## orthorhombic Ca2SiO4(100)/cubic CaSe(100) heterojunction
r2SCAN+rVV10 with HSE06 band edges results
valence offset (film less substrate): -2.36 eV
conduction offset (film less substrate): 0.72 eV

## tetragonal Ba4SnF10 (I4/m, no. 87), free carriers (electrons)
r2SCAN + SOC results
highest power factor over relaxation time (300 K): 8.9 ×10¹⁰ W/(m K² s)
highest power factor over relaxation time (600 K): 11 ×10¹⁰ W/(m K² s)
highest power factor over relaxation time (900 K): 9.8 ×10¹⁰ W/(m K² s)

## tetragonal Sc2MnRh5B2 (P4/mbm, no. 127), (2 1 0) slab, top layer ScRh2 (out of Sc2MnRh3), then Sc and, on the other side, top layer ScMnRh (out of Sc2MnRh3), then Sc
r2SCAN results
mean surface energy: 2.26 J/m²
mean tensile surface stress averaged over directions: 1.5 N/m

## rhombohedral V4W (R-3m, no. 166)
r2SCAN results
absorption of a small sphere in water (400 to 700 nm): 11 μm²/μm³
absorption of a small sphere in water (700 to 1350 nm): 5.3 μm²/μm³

## tetragonal Mg2TiIr5B2 (P4/mbm, no. 127), hole carriers
r2SCAN + SOC results
remark: The undoped crystal's own electrons and holes change the coefficient by 10 μV/K or more up to 10²¹ per cm³ at 300 K, up to 10²¹ at 600 K and up to 10²¹ at 900 K, and the second set's often at heavier doping and lower temperature too. Those values hang on the overlap, and on giving electrons and holes the same relaxation time. r2SCAN can close a real gap
highest power factor over relaxation time (300 K): 0.73 ×10¹⁰ W/(m K² s)
highest power factor over relaxation time (600 K): 2.5 ×10¹⁰ W/(m K² s)
highest power factor over relaxation time (900 K): 5.9 ×10¹⁰ W/(m K² s)

## CdHgSeTe (R3m)
r2SCAN results
formation energy: -0.4 eV per atom

## monoclinic Ba6SbSe2I3 (C2/m, no. 12)
r2SCAN+rVV10 results
states at Fermi level with spin-orbit coupling: 0.37 per eV per atom

## orthorhombic AgCNS
HSE06 results
calculated band gap: 3.6 eV
experiment: AgCNS (C2/c): band gap 3.4 eV (powder, nanostructure, diffuse reflectance)

## tetragonal SrScIn2 (P4/mmm, no. 123)
r2SCAN results
quadrupole coupling size (Sr): 10.8 MHz
highest NQR line (Sr): 1.80 MHz
field gradient Vzz (In): -13.7 ×10²¹ V/m²
field gradient's asymmetry (In): 0.32
quadrupole coupling size (In): 256 MHz
highest NQR line (In): 42.3 MHz

## orthorhombic Pd6Ga2O9 (F222, no. 22)
r2SCAN with the gap of HSE06, with independent particles results
film's extinction coefficient k at 193 nm: 1.08
film's refractive index n at 193 nm: 2.79

## tetragonal Sr2Ag3InSn4 (P-4m2, no. 115)
r2SCAN results
electrons per atom (filled shells, Ag 4d): 9.8
band centre from the Fermi level (filled shells, Ag 4d): -5.21 eV
electrons per atom (filled shells, In 5s): 1.1
band centre from the Fermi level (filled shells, In 5s): -6.31 eV
electrons per atom (filled shells, In 5p): 2.2
band centre from the Fermi level (filled shells, In 5p): -3.76 eV

## rhombohedral LiCa2AgCl6 (R3, no. 146), at 1.5 GPa
HSE06+BSE results
binding energy of the lowest direct exciton: 1.327 eV
reflectance at 589 nm: 9.314 %
refractive index at 589 nm: 1.879

## wurtzite GaN (P63mc), Sc on Ga's site next to interstitial H
HSE06 results
transition level above valence band (+1/-1): 2.75 eV
transition level below conduction band (+1/-1): 0.44 eV

## trigonal KMgRuCl6 (P312, no. 149)
r2SCAN+rVV10 results
field gradient Vzz (K): -1.33 ×10²¹ V/m²
field gradient's asymmetry (K): 0.02
quadrupole coupling size (K): 1.94 MHz
highest NQR line (K): 0.968 MHz
field gradient Vzz (Mg): 0.23 ×10²¹ V/m²
field gradient's asymmetry (Mg): 0.55

## triclinic AlVO3 (P1, no. 1)
r2SCAN+U results
bulk over shear modulus: 1.84
longitudinal sound speed: 8.41 km/s
transverse sound speed: 4.72 km/s
mean sound speed: 5.25 km/s
Debye temperature: 719 K
minimum lattice thermal conductivity: 2.1 W/(m K)

## orthorhombic KHgP3O9 (P212121, no. 19)
r2SCAN shifted to the HSE06 gap results
refractive index at long wavelengths: 1.63
electronic permittivity: 2.67
refractive index at 589 nm: 1.65
birefringence at long wavelengths: 0.026
birefringence at 589 nm: 0.028
Abbe number: 56